DFT-r2SCAN predicts that T′-La2CuO4 in I4/mmm (+1% biaxial strain in the (110) plane) has an atomic volume of 14.6 Å³ per atom. In experiments on unstrained La2CuO4 (Cmce), the volume is 13.63 Å³/atom (diffraction).

PET-OMat-S (machine-learned potential) predicts that KSrSb in F-43m has an atomic volume of 43.4 Å³ per atom.

TM gives double perovskite Cs2NaInBr6 an atomic volume of 33.5 Å³ per atom.

BEEF-vdW gives Hf7TiC2N2 in Pmm2 an atomic volume of 15.6 Å³ per atom.

rev-vdW-DF2 gives PbSiP2 in P3m1, no. 156 (-1.5% biaxial strain in the (0001) plane) an atomic volume of 25.5 Å³ per atom.

DFT (LDA) predicts that AgAl7 in Cmmm, no. 65 has an atomic volume of 15.8 Å³ per atom.

r²SCAN+rVV10 predicts that CsNaHfS3 in Cmcm, no. 63 has an atomic volume of 28.1 Å³ per atom.

PET-OMat (a learned potential that was trained on PBE), at its own relaxed structure and not DFT's predicts that ReSi in P213 has an atomic volume of 13.9 Å³ per atom. When it is measured, the volume is 13.61 Å³/atom (diffraction).